## Y2Ga2Al [P4/mbm, tetragonal]
r²SCAN results
ΔE_hull: 2 meV per atom
cohesive energy: 4.21 eV atom⁻¹
electronic DOS g(E_F): 0.54 per eV per atom
band value of the electronic specific heat coefficient: 6.35 mJ/(mol K²)
volumetric mass density: 5.26 g/cm3

## ZrTaNb [Cm, monoclinic]
PBEsol+DMFT results
Sommerfeld coefficient: 9.783 mJ/(mol K²)

## NaAg2 [Fd-3m, cubic]
r²SCAN results
Eliashberg coupling constant λ: 0.21
partial λ of the lowest three phonon branches relative to λ_tot: 37 %
T_c: 0.00 K
anisotropic T_c: 0.00 K
γ (with electron-phonon mass enhancement): 2.3 mJ/(K² mol of formula units)
DOS at E_F summed over both spin channels: 0.27 per eV per atom
lab value: Sommerfeld coefficient = 2.7 mJ/(mol K²) (corrected for about 5 wt% of silver impurity, from the low-temperature heat capacity, on a polycrystal)

## Y4Au3In [P4/mmm, tetragonal]
r²SCAN results
ΔE_hull: 57 meV per atom
cohesive energy: 4.46 eV atom⁻¹
electronic DOS g(E_F): 0.56 per eV per atom
band value of the electronic specific heat coefficient: 10.64 mJ/(mol K²)
volumetric mass density: 9.19 g/cm3
spin-orbit-corrected formation energy per atom: -0.838 eV atom⁻¹

## orthorhombic ruthenium diboride (RuB2)
PBEsol+DMFT results
Sommerfeld coefficient: 1.482 mJ/(mol K²)
lab value: Sommerfeld coefficient = 1.65 mJ/(mol K²) (from 0.085 to 3 K, from the heat capacity, on a polycrystal)

## LaYPd4 [Cmcm, orthorhombic]
r2SCAN, harmonic results
upper-to-lower edge frequency ratio of the lowest phonon band gap (r2SCAN, 1 if no gap): 1
DFT-r2SCAN zero point energy: 21.6 meV per atom
vib. entropy (298 K, r2SCAN): 246.0 J/(mol K)

## Sn3Se2S2 [C2/m]
r2SCAN+rVV10 results
lattice vibrational entropy at 50 K: 49.0 J/(mol K)
lattice vibrational entropy at 100 K: 116.9 J/(mol K)
lattice vibrational entropy at 200 K: 216.3 J/(mol K)
lattice vibrational entropy at 298 K: 281.4 J/(mol K)
lattice vibrational entropy at 600 K: 400.4 J/(mol K)
lattice vibrational entropy at 1000 K: 488.6 J/(mol K)

## AgGaTeSe [Cc, monoclinic]
r2SCAN+rVV10 results
Cv (T = 50 K): 44.4 J/(mol K)
Cv (T = 100 K): 73.6 J/(mol K)
Cv (T = 200 K): 91.6 J/(mol K)
Cv (T = 298 K): 96.0 J/(mol K)
Cv (T = 600 K): 98.8 J/(mol K)
Cv (T = 1000 K): 99.6 J/(mol K)

## AgAu2Zn4 [R-3m, rhombohedral]
r²SCAN results
ΔE_hull: 0.0 meV per atom
cohesive energy: 2.40 eV atom⁻¹
electronic DOS g(E_F): 0.27 per eV per atom
band value of the electronic specific heat coefficient: 4.48 mJ/(mol K²)
volumetric mass density: 10.93 g/cm3
spin-orbit-corrected formation energy per atom: -0.188 eV atom⁻¹

## FeCo3Si2 [Cm, monoclinic], ordered Cm structure with 53% unlike-atom pairs
PBEsol+DMFT results
Sommerfeld coefficient: 67.68 mJ/(mol K²)

## amorphous As5S85Se10
r2SCAN+rVV10 results
remark: a learned potential made the glass
S_vib(300 K): 4.10 k_B per atom
energy of zero-point motion: 40.6 meV per atom

## HfTi3Pd12 [P4/mmm, tetragonal]
r²SCAN results
ΔE_hull: 12 meV per atom
cohesive energy: 5.05 eV atom⁻¹
electronic DOS g(E_F): 0.30 per eV per atom
band value of the electronic specific heat coefficient: 11.4 mJ/(mol K²)
volumetric mass density: 11.06 g/cm3
spin-orbit-corrected formation energy per atom: -0.701 eV atom⁻¹

## Mg4AgIn2 [Cmmm, orthorhombic]
r²SCAN results
ΔE_hull: 73 meV per atom
cohesive energy: 2.16 eV atom⁻¹
electronic DOS g(E_F): 0.31 per eV per atom
band value of the electronic specific heat coefficient: 5.18 mJ/(mol K²)
volumetric mass density: 4.57 g/cm3

## Ba3Sr4O7 [R-3m, rhombohedral]
r2SCAN, harmonic results
upper-to-lower edge frequency ratio of the lowest phonon band gap (r2SCAN, 1 if no gap): 1
DFT-r2SCAN zero point energy: 36.1 meV per atom
vib. entropy (298 K, r2SCAN): 434 J/(mol K)

## rock-salt barium oxide (BaO) [Fm-3m, cubic]
r2SCAN, harmonic results
upper-to-lower edge frequency ratio of the lowest phonon band gap (r2SCAN, 1 if no gap): 1
DFT-r2SCAN zero point energy: 29.5 meV per atom
vib. entropy (298 K, r2SCAN): 72.6 J/(mol K)
lab value: standard entropy = 70.2 J/(mol K) (298 K)

## Ti2Nb3Cu2 [C2/m, monoclinic]
r²SCAN results
ΔE_hull: 86 meV per atom
cohesive energy: 5.20 eV atom⁻¹
electronic DOS g(E_F): 0.92 per eV per atom
band value of the electronic specific heat coefficient: 15.19 mJ/(mol K²)
volumetric mass density: 7.46 g/cm3

## SrPdAu [C2/m, monoclinic]
r²SCAN results
ΔE_hull: 58 meV per atom
cohesive energy: 3.78 eV atom⁻¹
electronic DOS g(E_F): 0.35 per eV per atom
band value of the electronic specific heat coefficient: 2.46 mJ/(mol K²)
volumetric mass density: 9.24 g/cm3
spin-orbit-corrected formation energy per atom: -0.664 eV atom⁻¹

## Co12Pt17 [I-43m, cubic]
r²SCAN results
ΔE_hull: 67 meV per atom
cohesive energy: 5.36 eV atom⁻¹
electronic DOS g(E_F): 0.71 per eV per atom
band value of the electronic specific heat coefficient: 48.4 mJ/(mol K²)
volumetric mass density: 16.78 g/cm3
spin-orbit-corrected formation energy per atom: -0.064 eV atom⁻¹

## Mo2Mn5SiB2 [P4/mbm, tetragonal]
r²SCAN results
ΔE_hull: 177 meV per atom
cohesive energy: 4.63 eV atom⁻¹
electronic DOS g(E_F): 0.68 per eV per atom
band value of the electronic specific heat coefficient: 16.0 mJ/(mol K²)
volumetric mass density: 7.60 g/cm3

## BaRh2InGa [P4/nmm, tetragonal]
r²SCAN results
ΔE_hull: 43 meV per atom
cohesive energy: 4.23 eV atom⁻¹
electronic DOS g(E_F): 0.48 per eV per atom
band value of the electronic specific heat coefficient: 5.65 mJ/(mol K²)
volumetric mass density: 8.13 g/cm3

## TaNb3In2C2 [P3m1, trigonal]
r²SCAN results
ΔE_hull: 14 meV per atom
cohesive energy: 6.42 eV atom⁻¹
electronic DOS g(E_F): 0.41 per eV per atom
band value of the electronic specific heat coefficient: 7.76 mJ/(mol K²)
volumetric mass density: 9.40 g/cm3
spin-orbit-corrected formation energy per atom: -0.514 eV atom⁻¹

## RuAl2Si [P63/mmc, hexagonal]
PET-MAD, harmonic, on a structure that the potential relaxed and DFT didn't results
upper-to-lower edge frequency ratio of the lowest phonon band gap (machine-learning potential, 1 if no gap): 1
zero-point vibrational energy (ZPVE) from a machine-learning interatomic potential: 48.1 meV per atom
harmonic lattice entropy at 298 K from ML force field phonons: 92.8 J/(mol K)

## RuCo4Cu4 [I4/mmm, tetragonal]
PBEsol+DMFT results
Sommerfeld coefficient: 114.75 mJ/(mol K²)

## Y3ScSi2 [Immm, orthorhombic]
r²SCAN results
ΔE_hull: 55 meV per atom
cohesive energy: 4.95 eV atom⁻¹
electronic DOS g(E_F): 0.59 per eV per atom
band value of the electronic specific heat coefficient: 8.34 mJ/(mol K²)
volumetric mass density: 4.20 g/cm3